Simulation summary

With r2SCAN with HSE06 band edges, we obtain for As_Al in Al8SbAs7 (F-43m, cubic) (Wyckoff 16e, fractional coordinates (0.13, 0.13, 0.13), defect formation energy minimized over allowed chemical potentials) an E_f(q = +2, E_F = E_VBM) of 1.14 eV, an E_f(q = +1, E_F = E_VBM) of 1.57 eV, an E_f(q = 0, E_F = E_VBM) of 2.45 eV, an E_f(q = -1, E_F = E_VBM) of 4.49 eV and an E_f(q = -2, E_F = E_VBM) of 6.48 eV.
Calculations on magnesium indate (MgIn2O4) (P4_122, tetragonal) with r²SCAN yield an average self-force constant of Mg of 165 N/m, an average self-force constant of In of 284 N/m and an average self-force constant of O of 196 N/m.
With HSE06, we obtain for Ba2PdSe (R-3m) a computed band gap of 1.18 eV.
With r2SCAN+rVV10, we obtain for the palladium gold telluride Pd2AuTe4 (C2/m, monoclinic) an ε_2^inter(3 eV) of 6.8 and an ε_2^inter(5 eV) of 6.3.
Calculations on the Ca-In-Bi compound Ca5In2Bi6 (Pbam, orthorhombic) with r2SCAN+rVV10 yield a DOS at the Fermi level of 0.17 per eV per atom.
Calculations on C6H12Bi2O8 (P-1, triclinic) with MACE-MPA-0+D3(BJ) (machine-learned potential) (remark: doubtful: it relaxed to a cell whose proportions differ from the given one's by over 8%) yield a G_VRH of 5.36 GPa, a Hill-averaged Young's modulus of 14.24 GPa and a Hill-averaged Poisson ratio of 0.329.
With r2SCAN with HSE06 band edges, we obtain for In_i in indium trifluoride (InF3) (R-3c, rhombohedral) (remark: further charges may be stable) a PL band width W(300 K) for hole capture by the +2 state of 0.72 eV.
Calculations on hexagonal delafossite silver iron oxide with r2SCAN+U yield an energy above the convex hull of 0.0 meV per atom and a crystal density of 6.51 g/cm^3. When AgFeO2 (delafossite, R-3m) is measured, the density is 6.39 g/cm³ (single crystal, Berman balance in toluene).
With r²SCAN, we obtain for monoclinic lanthanum orthovanadate (remark: without LO-TO splitting) a highest optical phonon frequency at Γ of 897 cm⁻¹. Experiment gives it a highest zone-centre phonon of 881 cm⁻¹ (monazite, infrared).
Calculations on the Ir-Cu-Zn compound IrCu2Zn6 (P-3m1, trigonal) with r²SCAN yield an unscreened plasma frequency of 6.63 eV, a root mean square (RMS) electron velocity on the Fermi surface of 8.64 ×10⁵ m/s, a ρ·λ of 10.4 ×10⁻¹⁶ Ω m², a plasma frequency along the direction where it is lowest of 5.97 eV, an ω_p,max of 6.93 eV and a ρλ product along the best axis of 9.70 ×10⁻¹⁶ Ω m².
Calculations on the Mg-La-Pt-Al compound MgLaPt4Al2 (R-3m, rhombohedral) with PBEsol yield a cell volume per atom of 17.5 Å³ per atom.
Calculations on Ra2CdP3O11 (Imm2, orthorhombic) with r²SCAN yield an electron effective mass along the c axis of 24 mₑ.
Calculations on C5H12O4 (I-4, tetragonal) (under 2 GPa pressure) with MS-B86bl yield a computed lowest direct bandgap of 6.052 eV.
Calculations on MgTiCuZn (F-43m) (+3% biaxial strain in the (110) plane, other dimensions held) with r²SCAN (remark: without LO-TO splitting) yield a highest optical phonon frequency at Γ of 279 cm⁻¹.
With r²SCAN, we obtain for Mg2Zr2Pd3 (R3m) a real part of the dielectric function at 633 nm of 0.00 and an imaginary part of the dielectric function at 633 nm of 16.
Calculations on TiCs2I2Cl4 (I4/mmm, tetragonal) with r2SCAN+rVV10 yield an average electron effective mass of 3.30 mₑ.
With r²SCAN, we obtain for the Mg-Ir-Ga compound MgIrGa2 (P2_1/c, monoclinic) an energy above the convex hull of 0.0 meV per atom, a crystal binding energy relative to isolated atoms of 4.18 eV per atom, a crystal density of 8.97 g/cm^3 and a formation energy E_f calculated with spin–orbit coupling (SOC) of -0.541 eV per atom.
With r2SCAN+D3(BJ), we obtain for Mg2SCl2 (P-3m1, trigonal) a minimum optical phonon frequency ω_min at the Γ point (imaginary modes negative) of 101.4 cm⁻¹, an isotropic average of the lattice thermal conductivity tensor at room temperature of 6.514 W/(m·K), a 300 K lattice thermal conductivity (LTC) transverse to the c axis of 9.039 W/(m·K) and a mean κ_lat of the monoisotopic crystal at room temperature of 6.649 W/(m·K).
With r²SCAN, we obtain for the sodium lithium ruthenium oxide Na3LiRuO5 (P-1, triclinic) a Ru quadrupolar coupling constant C_Q (absolute value) of 113 MHz and a highest ν_NQR(Ru) of 31.3 MHz.
Calculations on TiZnAs2O6 (Cm, monoclinic) with r²SCAN yield a largest linear electro-optic coefficient of 7.62 pm/V, a maximum electro-optic figure of merit n³r of 55.3 pm/V and a largest n³r divided by the dielectric constant along the field of 7.24 pm/V.
With PBEsol, we obtain for a (010) film of Sr2FeTaO6 (about 11 Å thick) (remark: not the ground state) a largest local spin magnetic moment μ_spin of 3.798 μB.
Calculations on the hafnium vanadium sulfide Hf3VS8 (R-3m, rhombohedral) with r2SCAN+D3(BJ) yield a formation energy of -1.65 eV per atom.
Calculations on Ga2PdBr6Cl2 (C2/m, monoclinic) with r2SCAN+rVV10 yield a computed band gap of 1.67 eV.
Calculations on the (0001) surface of indium vanadium chloride InVCl3 (R-3, rhombohedral) with r2SCAN+rVV10 yield an E_vac − E_VBM of 4.26 eV.
With r²SCAN, we obtain for Bi2LuO4I (P4/mmm, tetragonal) an energy above the convex hull of 0.0 meV per atom, a crystal binding energy relative to isolated atoms of 4.75 eV per atom, a crystal density of 8.95 g/cm^3 and a formation energy E_f calculated with spin–orbit coupling (SOC) of -1.947 eV per atom.
Calculations on the magnesium mercury zinc selenide MgHgZnSe3 (P3m1, trigonal) with DD-RSH-CAM yield a computed largest eigenvalue gap in the neighborhood of the Fermi level of 1.628 eV and a computed gap between the highest occupied and lowest unoccupied levels of 1.628 eV.
Calculations on wurtzite CdS (P63mc) with HSEsol yield a computed minimum direct energy gap of 2.12 eV. Experiment gives it a band gap of 2.42 eV (wurtzite, at Γ).
Calculations on C15H13ClN4O4 (P-1) with r2SCAN+rVV10 yield a C 2p electron count per atom (filled states) of 2.7, a VBM-referenced center of mass of the occupied C 2p partial DOS of -4.82 eV, a H 1s electron count per atom (filled states) of 0.7, a VBM-referenced center of mass of the occupied H 1s partial DOS of -5.63 eV, an O 2p electron count per atom (filled states) of 4.7 and a VBM-referenced center of mass of the occupied O 2p partial DOS of -3.30 eV.
Calculations on Y3WAl3Ge2 (P-62m) with r²SCAN yield a V_zz at the Y nucleus of 1.51 ×10²¹ V/m², a η_Q(Y) of 0.65, a V_zz at the W nucleus of -12.5 ×10²¹ V/m², a η_Q(W) of 0.08, a V_zz at the Al nucleus of -3.28 ×10²¹ V/m² and a η_Q(Al) of 0.52.
Calculations on BaTeS3 (Pnma, orthorhombic) with r2SCAN+rVV10 and r2SCAN yield a Fröhlich α (electrons) of 2.61, a polaron binding energy E_pol (electron) of 58 meV, an electron-polaron mass m_pol of 2.1 mₑ, a Frohlich coupling strength for holes of 2.72, a binding energy E_pol of a hole polaron of 60 meV and a m_pol (holes) of 2.1 mₑ.
Calculations on Hf2CN (R-3m, rhombohedral) with r²SCAN yield a root-mean-square displacement of Hf along one axis at 0 K of 0.026 Å, a root-mean-square displacement of C along one axis at 0 K of 0.049 Å and a root-mean-square displacement of N along one axis at 0 K of 0.051 Å.
Calculations on the thallium silver telluride TlAgTe (Pnma, orthorhombic) with r2SCAN+rVV10 yield a 11 component of the elastic stiffness tensor in Voigt notation of 51.6 GPa, a 12 component of the elastic stiffness tensor in Voigt notation of 35.7 GPa, a 13 component of the elastic stiffness tensor in Voigt notation of 39.7 GPa, a 22 component of the elastic stiffness tensor in Voigt notation of 64.0 GPa, a 23 component of the elastic stiffness tensor in Voigt notation of 41.2 GPa and a 33 component of the elastic stiffness tensor in Voigt notation of 50.2 GPa.